Computed values

## Ca₆Pd₅Sn (Immm, orthorhombic)
r²SCAN results
stiffness coefficient c11: 89.7 GPa
stiffness coefficient c12: 47.0 GPa
stiffness coefficient c13: 33.5 GPa
stiffness coefficient c22: 76.7 GPa
stiffness coefficient c23: 47.6 GPa
stiffness coefficient c33: 92.0 GPa

## AuGaSnS₄ (I4̄, tetragonal)
PBEsol results
wavenumber of the lowest-lying optical phonon at the Brillouin zone centre (negative if imaginary): 25.66 1/cm

## AlVO4 (P-1), Si on V's site, site 2i at 0.2 0.1 0.84
r2SCAN with HSE06 band edges results
remark: further charges may be stable
(0/-) defect level above the top of the valence band: 1.87 eV
(0/-) defect level below the bottom of the conduction band: 2.85 eV

## AcMg2VN4 (Pmn21)
r²SCAN results
number of 2p electrons per nitrogen atom in filled states: 4.3
centroid of the occupied N 2p PDOS (E_VBM = 0): -1.99 eV

## SrZnBi₂(001) slab (Cmcm, orthorhombic)
r2SCAN+rVV10 results
vacuum work function: 3.65 eV

## Nd₃Si₂O₈Cl (C2/c, monoclinic)
r²SCAN results
remark: 4f levels left out
distance to the convex hull: 0.0 meV per atom
theoretical density: 5.49 g/cm³

## VPd₈Al₂ (C2/m, monoclinic)
r²SCAN results
electric field gradient (EFG) Vzz at vanadium nuclei: -1.11 ×10²¹ V/m²
electric field gradient asymmetry η at the vanadium nucleus: 0.68
absolute value of eQV_zz/h at the vanadium nucleus: 1.40 MHz
highest NQR transition frequency for V: 0.285 MHz
electric field gradient (EFG) Vzz at aluminum nuclei: -1.05 ×10²¹ V/m²
electric field gradient asymmetry η at the aluminum nucleus: 0.71

## Sr2Cu2AsP (P-6m2)
r²SCAN results
electric field gradient (EFG) Vzz at strontium nuclei: -2.32 ×10²¹ V/m²
electric field gradient asymmetry η at the strontium nucleus: 0.00
absolute value of eQV_zz/h at the strontium nucleus: 17.1 MHz
highest NQR transition frequency for Sr: 2.85 MHz
electric field gradient (EFG) Vzz at arsenic nuclei: -2.24 ×10²¹ V/m²
electric field gradient asymmetry η at the arsenic nucleus: 0.00

## C₆H₁₀N₂O₄ (Ibam, orthorhombic), under 4.5 GPa pressure
r2SCAN+D3(BJ) results
cell volume per atom: 6.9 Å3/atom
experiment: C6H10N2O4 (Ibam) at ambient pressure: volume = 8.17 Å³/atom (293 K, diffraction)

## AgWAsO6 (P-31c)
HSE06 results
calculated smallest valence-to-conduction band separation at the same k-point: 1.75 eV
calculated band gap with SOC: 1.52 eV
calculated Eg^dir (with SOC): 1.70 eV

## Al5Sb3Se3 (Pmm2), +2.4% uniaxial strain along [010]
r2SCAN+D4 results
me*: 0.24 m0

## La₈RhAl₂ (Immm, orthorhombic)
r²SCAN results
abs. cross section per particle volume (small sphere in water, 400–700 nm): 15 μm²/μm³
abs. cross section per particle volume (small sphere in water, 700–1350 nm): 3.9 μm²/μm³

## Sc₅ZrRh₆ (Cmmm, orthorhombic)
r²SCAN results
bulk modulus: 153 GPa

## anatase titanium dioxide (I4₁/amd, tetragonal)
PET-MAD-S 1.6+D3(BJ) (machine-learned potential) results
cell volume per atom: 11.2 Å3/atom
experiment: volume = 11.36 Å³/atom (diffraction)

## AlRuNi₂C (P4/mmm, tetragonal)
RPA@r2SCAN results
formation energy: -0.15 eV/atom

## Sr₃Au₄Zn₂ (C2/m, monoclinic)
r²SCAN results
abs. cross section per particle volume (small sphere in water, 400–700 nm): 26 μm²/μm³
abs. cross section per particle volume (small sphere in water, 700–1350 nm): 7.6 μm²/μm³

## LaGeN₂F (Cmcm, orthorhombic), -0.8% strain applied along the [100] axis
HSE06 results
wavenumber of the lowest-lying optical phonon at the Brillouin zone centre (negative if imaginary): 57.34 1/cm

## K₂Na₂Mg₃ZnP₄ (Fmm2, orthorhombic)
PBEsol results
remark: doubtful
hole effective mass (harmonic mean over directions): 0.691 m0

## SrZn₅ (P6/mmm, hexagonal)
r²SCAN results
remark: without LO-TO splitting
highest phonon wavenumber at q = 0 (without LO–TO splitting): 213 1/cm

## La₂Zn₃ (Fdd2, orthorhombic)
r²SCAN results
real part of the dielectric function at 633 nm: -10
absorptive part ε2 of the complex permittivity for 633 nm light: 20

## YBiNi₂O₆ (R3, rhombohedral)
r2SCAN+U shifted to the HSE06 gap results
calculated E_onset − Eg: 0.35 eV
direct-transition absorption onset at α = 10 × 10⁴ cm⁻¹: 3.11 eV
direct-transition absorption coefficient α(589 nm): 0.00 per μm
ideal solar cell efficiency η (thickness L = 0.5 μm, direct absorption): 9.8 %

## indium(III) oxide (In₂O₃) (Pbcn, orthorhombic)
r²SCAN results
distance to the convex hull: 39 meV per atom
cohesive energy (E_coh): 4.48 eV/atom
theoretical density: 7.47 g/cm³
experiment: In2O3 (bcc, Ia-3): density = 7.18 g/cm³; In2O3 (cubic, Ia-3): cohesive energy = 4.4626 eV per atom (0 K)

## HfZrLiZn (P4mm, tetragonal)
PET-OMat-S (machine-learned potential) results
Voigt–Reuss–Hill shear modulus: 26.41 GPa
Young's modulus E in the Hill approximation: 71.21 GPa
elastic constant C11: 89.40 GPa
elastic constant C12: 72.67 GPa
elastic constant C13: 72.34 GPa
elastic constant C33: 88.94 GPa

## Co2Fe0.5V0.5Al (Fm-3m), random alloy
r²SCAN results
average sphere-integrated spin moment magnitude per Co atom: 1.21 μB
average sphere-integrated spin moment magnitude per Fe atom: 3.04 μB
average sphere-integrated spin moment magnitude per V atom: 0.13 μB
average sphere-integrated spin moment magnitude per Al atom: 0.05 μB